Computed values

Crystal, Symmetry, Case, Functional, Remark, Result, measured
half-Heusler ZrCoBi, -, -, PBEsol, -, formation energy per atom -0.5 eV per atom, -
fcc Al, -, -1% biaxial strain in the (110) plane, PBE+D3(BJ), -, D(E) averaged from about 0.2 eV below to about 0.2 eV above E_F 0.392 states/eV per atom; mean carrier speed at the Fermi energy 14.34 10⁵ m/s; intraband plasma frequency ω_p (isotropic average) 12.42 eV; ρ × λ (directional average) 5.029 10⁻¹⁶ Ω m², "unstrained Al (Fm-3m): plasma energy = 15.3 eV (Drude fit to optical data), product of resistivity and mean free path = 7.6 10⁻¹⁶ Ω m² (single crystal, by Fuchs' model, residual resistivity against thickness)"
orthorhombic rubidium gold indium sulfide RbAu4InS4, "F222, no. 22", -, r2SCAN+rVV10, -, formation energy per atom -0.3 eV per atom, -
LaCo2B2, I4/mmm, -, PBEsol, without LO-TO splitting, highest-frequency Γ mode without LO–TO splitting 614 cm^-1, -
hexagonal thorium niobium tin antimonide Th3NbSn3Sb2, "P63/mcm, no. 193", -, r²SCAN, -, ρ_calc 9.57 g/cm³; energy relative to competing phases 92 meV atom⁻¹; E_coh 5.00 eV per atom; DOS at E_F 0.57 per eV per atom, -
rhombohedral Sn3(PO4)F3, "R3, no. 146", -, the Bethe-Salpeter equation (on r2SCAN's bands), -, total oscillator strength of the lowest bright exciton 6.01 per nm³; singlet–triplet energy gap ΔE_ST 848.8 meV; oscillator strength of the first bright exciton along its strongest polarization direction 9.0 per nm³; Bethe-Salpeter binding energy E_b of the first singlet exciton 0.841 eV; energy of the first bright exciton relative to the lowest singlet exciton 0.000 meV, -
tetragonal strontium tungsten nitride Sr3WN4, "P-421c, no. 114", -, r²SCAN, -, theoretical VBM–CBM gap 2.5 eV, -
CsCl-type PdBe, -, -, PBEsol, -, room-temperature resistivity 10 μΩ·cm, -
(11-20) rhombohedral Ga2NP surface, "R3m, no. 160", 7.0 Å film, PBE+D3(BJ), -, surface ionization energy 5.3 eV, -
rhombohedral ScCr(BO3)2, "R-3, no. 148", -, r2SCAN+U, -, ρ_calc 3.81 g/cm³; energy relative to competing phases 2 meV atom⁻¹, -
triclinic hafnium chloride Hf3Cl10, "P-1, no. 2", -, r2SCAN+rVV10, -, static dielectric constant 7, -
orthorhombic barium yttrium copper sulfide BaYCuS3, "Cmcm, no. 63", "gap: HSE06, wavelength: 589, thickness: 500", "r2SCAN with independent particles and HSE06's gap, at long wavelengths", -, zero-frequency IPA refractive index n(0) 2.40; independent-particle birefringence Δn in the long-wavelength limit 0.074, -
trigonal lanthanum zirconium tantalum oxide LaZrTaO6, "P321, no. 150", -, r²SCAN, -, formation energy per atom -3.6 eV per atom, -
wurtzite ZnO, "P63mc, no. 186", -2.25% biaxial strain in the (0001) plane, GW (G₀W₀@PBE), -, theoretical VBM–CBM gap 2.0 eV, "unstrained ZnO (wurtzite, P63mc): band gap = 3.37 eV (bulk)"
MgCdO2, Fd-3m, "gap: HSE06, wavelength: 589, thickness: 500", "an independent-particle absorption spectrum (r2SCAN, shifted to HSE06's gap)", -, theoretical absorption onset offset E_onset − E_g 0.59 eV; difference in optical absorption threshold between polarizations 0.00 eV; linear absorption coefficient at a wavelength of 589 nm 0.00 per μm; photovoltaic efficiency limit for an absorber thickness of 500 nm 1.3 %; optical constant n at 589 nm 2.03; birefringence at a wavelength of 589 nm 0.000, -
tetragonal AcOCl, "P4/nmm, no. 129", -, r2SCAN+rVV10, -, hole effective mass in the heaviest direction 14.15 m_e; hole DOS mass 12.65 m_e; energy separation between the highest and second-highest valence bands at the VBM k-point 0.40 eV; minimum VB1–VB2 splitting over states near the VBM 0.00 eV, -
rhombohedral CaGeO3, "R-3c, no. 167", -, PBE+D3, -, theoretical lowest direct bandgap 3.038 eV, -
cubic Gd-Ir compound GdIr3, "Pm-3m, no. 221", -, WC, -, net magnetic moment μ 1.7 μ_B/atom, -
hexagonal protactinium ruthenium boride PaRu3B2, "P6/mmm, no. 191", -, r²SCAN, the magnetic order is undecided, net magnetic moment μ 0.1 μ_B/atom, -
hexagonal magnesium manganese silicide MgMn6Si6, "P6/mmm, no. 191", -, r²SCAN, -, ρ_calc 5.11 g/cm³; E_coh 4.03 eV per atom; DOS at E_F 0.437 per eV per atom, -
tetragonal Ni-Rh-Al compound NiRhAl2, "P4/mmm, no. 123", on the lattice of TiRhAl2, PBE, -, net magnetic moment μ 0.0 μ_B/atom, -
monoclinic Y4C4I3, "C2/m, no. 12", -, r2SCAN+rVV10, -, "signed spin polarisation of the current (majority +, minority −) 0.0 %; root-mean-square Fermi speed ⟨v_F²⟩^(1/2) 6.22 10⁵ m/s; smallest principal plasma frequency 0.19 eV; resistivity–mean free path product 38.2 10⁻¹⁶ Ω m²; product of bulk resistivity and mean free path along the most favourable axis 15.7 10⁻¹⁶ Ω m²; intraband plasma frequency maximised over crystal directions 4.55 eV", -
tetragonal Li2CaGeO4, "I-42m, no. 121", -, r²SCAN, -, electron band mass 0.49 m_e, -
hexagonal scandium tantalum nitride ScTa4N5, "P63/mmc, no. 194", -, r²SCAN, -, theoretical VBM–CBM gap 0.0 eV, -